Simulation summary

DFT (PBE) run on LiGa in No. 227, (001) plane strained biaxially by -3% finished: lowest ω_opt(Γ) (< 0 if imaginary) = 164.0 cm-1
DFT (PBEsol) run on rhombohedral KNbO3 in R3m finished: lowest ω_opt(Γ) (< 0 if imaginary) = 179.3 cm-1, lattice thermal conductivity at room temperature, averaged over x, y and z = 8.203 W/(m·K), basal-plane (⊥ c) lattice thermal conductivity at room temperature = 8.362 W/(m·K), c-axis lattice thermal conductivity at room temperature = 7.886 W/(m·K), directionally averaged lattice thermal conductivity at room temperature without isotope scattering = 8.252 W/(m·K); vs expt.: KNbO3 (orthorhombic, Amm2): thermal conductivity 4 W/(m K)
SevenNet-0 (machine-learned potential) run on zinc-blende AlAs in F-43m, +4.5% uniaxial strain along [001], other dimensions held finished: lowest ω_opt(Γ) (< 0 if imaginary) = 268.5 cm-1
DFT (r2SCAN) run on HfNb2CN2 in No. 164 finished: lowest ω_opt(Γ) (< 0 if imaginary) = 104.2 cm-1
PBE+D3(BJ)+SOC run on CsI in No. 225, (001) plane strained biaxially by -1.5% finished: lowest ω_opt(Γ) (< 0 if imaginary) = 62.06 cm-1
MACE-MPA-0 (machine-learned potential) run on W2Nb in P-3m1, on the lattice of W2Mo finished: lowest ω_opt(Γ) (< 0 if imaginary) = 161.8 cm-1
PBE+D3(BJ) run on CdCl2-type CdBr2, P = 1 GPa finished: lowest ω_opt(Γ) (< 0 if imaginary) = 80.57 cm-1, lattice thermal conductivity at room temperature, averaged over x, y and z = 1.953 W/(m·K), basal-plane (⊥ c) lattice thermal conductivity at room temperature = 2.393 W/(m·K), directionally averaged lattice thermal conductivity at room temperature without isotope scattering = 1.961 W/(m·K)
PET-MAD-S 1.6 (machine-learned potential) run on alpha-Ta2C, (0001) plane strained biaxially by -2.4% finished: lowest ω_opt(Γ) (< 0 if imaginary) = 117.9 cm-1
DFT (PBEsol) run on Tl in P63/mmc finished: lowest ω_opt(Γ) (< 0 if imaginary) = 32.74 cm-1
DFT (PBEsol) run on AgAuI2 in No. 140 finished: lowest ω_opt(Γ) (< 0 if imaginary) = -86.59 cm-1
DFT (PBEsol) run on wurtzite BP in P63mc, at 6 GPa finished: lowest ω_opt(Γ) (< 0 if imaginary) = 207.1 cm-1, lattice thermal conductivity at room temperature, averaged over x, y and z = 536.9 W/(m·K), basal-plane (⊥ c) lattice thermal conductivity at room temperature = 578.5 W/(m·K), c-axis lattice thermal conductivity at room temperature = 453.9 W/(m·K), directionally averaged lattice thermal conductivity at room temperature without isotope scattering = 596.2 W/(m·K); vs expt.: BP (F-43m) at ambient pressure: thermal conductivity 540 W/(m K), thermal conductivity 490 W/(m K) (295 K, time-domain thermoreflectance); BP (zincblende, F-43m) at ambient pressure: thermal conductivity 4.6 W/(cm K)
DFT (PBE) run on zinc-blende ZnSe, (111) plane strained biaxially by -2% finished: lowest ω_opt(Γ) (< 0 if imaginary) = 201.2 cm-1
PET-OMat-S (machine-learned potential) run on TiW3Al2C2 in No. 156 finished: lowest ω_opt(Γ) (< 0 if imaginary) = 58.14 cm-1
DFT (PBEsol) run on marcasite-type FeSe2 in No. 58, -2% strain applied along the [001] axis finished: lowest ω_opt(Γ) (< 0 if imaginary) = 147.8 cm-1, lattice thermal conductivity at room temperature, averaged over x, y and z = 31.30 W/(m·K), directionally averaged lattice thermal conductivity at room temperature without isotope scattering = 37.06 W/(m·K); vs expt.: unstrained FeSe2 (Pnnm): thermal conductivity 7.96 W/(m K) (polycrystal, 99.7% dense, 300 K, less the electrons' part, laser flash)
DFT (PBEsol) run on fluorite-type PtGa2, applied [110]–[001] shear of +2.25% finished: lowest ω_opt(Γ) (< 0 if imaginary) = 165.1 cm-1, e-ph coupling constant = 0.662, mean free path of electrons at room temperature = 7.725 nm
PET-OMAD-S (machine-learned potential) run on RbO2 in No. 139 finished: lowest ω_opt(Γ) (< 0 if imaginary) = 144.3 cm-1
DFT (PBEsol) run on ordered Sc0.5In0.5N in No. 115 finished: lowest ω_opt(Γ) (< 0 if imaginary) = 159.7 cm-1, average high-frequency dielectric constant = 6.869, lattice thermal conductivity at room temperature, averaged over x, y and z = 54.87 W/(m·K), basal-plane (⊥ c) lattice thermal conductivity at room temperature = 63.61 W/(m·K), c-axis lattice thermal conductivity at room temperature = 37.40 W/(m·K), directionally averaged lattice thermal conductivity at room temperature without isotope scattering = 55.16 W/(m·K)
BLYP run on CsCl-type CoAl, uniaxial ε_[110] = +2.25%, ε⊥ = 0 finished: lowest ω_opt(Γ) (< 0 if imaginary) = 262.1 cm-1
DFT (PBEsol) run on AlB2-type YB2 in P6/mmm finished: lowest ω_opt(Γ) (< 0 if imaginary) = 355.4 cm-1, phonon contribution to the basal-plane electrical resistivity at room temperature = 12.14 μΩ-cm, phonon contribution to the c-axis resistivity at room temperature = 14.90 μΩ-cm, e-ph coupling constant = 0.381, mean free path of electrons at room temperature = 10.04 nm; vs expt.: resistivity 39 μΩ cm (single crystal, in the basal plane, 293 K), resistivity 39 μΩ cm (298 K)
AM05 run on rutile SnO2, +1% strain applied along the [001] axis finished: lowest ω_opt(Γ) (< 0 if imaginary) = 53.96 cm-1
vdW-DF2 run on Mo3Al in No. 221 finished: lowest ω_opt(Γ) (< 0 if imaginary) = 127.2 cm-1
DFT (PBE) run on alpha-Mg, (10-10) plane strained biaxially by +1.5% finished: lowest ω_opt(Γ) (< 0 if imaginary) = 115.4 cm-1
DFT (PBEsol) run on RuCu2Al in Fm-3m finished: lowest ω_opt(Γ) (< 0 if imaginary) = 183.8 cm-1
PET-OMat-S (machine-learned potential) run on rock-salt LaSe in Fm-3m, +1% biaxial strain in the (001) plane finished: lowest ω_opt(Γ) (< 0 if imaginary) = 165.7 cm-1
DFT (PBEsol) run on PdS in No. 131 finished: lowest ω_opt(Γ) (< 0 if imaginary) = 110.7 cm-1
DFT (PBEsol) run on wurtzite AlN in P63mc, +1.2% biaxial strain in the (0001) plane finished: lowest ω_opt(Γ) (< 0 if imaginary) = 238.2 cm-1, lattice thermal conductivity at room temperature, averaged over x, y and z = 270.4 W/(m·K), basal-plane (⊥ c) lattice thermal conductivity at room temperature = 277.5 W/(m·K), c-axis lattice thermal conductivity at room temperature = 256.1 W/(m·K), directionally averaged lattice thermal conductivity at room temperature without isotope scattering = 270.7 W/(m·K); vs expt.: AlN (P63mc): thermal conductivity 2.5 W/(cm K) (single crystal, 300 K, grown by sublimation); unstrained AlN (P63mc): thermal conductivity 285 W/(m K) (295 K), thermal conductivity 285 W/(m K) (300 K)
DFT (PBEsol) run on B2 PdCu, +2% strain applied along the [110] axis finished: lowest ω_opt(Γ) (< 0 if imaginary) = 214.1 cm-1, e-ph coupling constant = 0.117, mean free path of electrons at room temperature = 26.94 nm
SevenNet-l3i5 (machine-learned potential) run on ordered Mg0.5Zn0.5Se in No. 156 finished: lowest ω_opt(Γ) (< 0 if imaginary) = 50.05 cm-1
DFT (PBE) run on antifluorite Li2Te finished: lowest ω_opt(Γ) (< 0 if imaginary) = 246.6 cm-1
PET-OMat-S (machine-learned potential) run on hcp Y, (0001) plane strained biaxially by +0.5% finished: lowest ω_opt(Γ) (< 0 if imaginary) = 78.76 cm-1
EAM (force field) run on CoAl5 in No. 10 finished: lowest ω_opt(Γ) (< 0 if imaginary) = 115.4 cm-1
GFN1-xTB (tight binding) run on PtSe2, 2D sheet, under an in-plane biaxial strain of +1.5% finished: lowest ω_opt(Γ) (< 0 if imaginary) = 145.5 cm-1